DFT results

YbIrF6 (Fm-3m)
functional: hybrid DFT (HSE06)
largest unsigned sphere-projected magnetic moment among ytterbium sites: 0.99 μB

CuF2 (Pbcn)
functional: hybrid DFT (HSE06)
largest unsigned sphere-projected magnetic moment among copper sites: 0.82 μB
expt.: CuF2 (P21/c): ordered moment 0.75 μB (for Cu, at 1.9 K, by neutron diffraction, on a powder)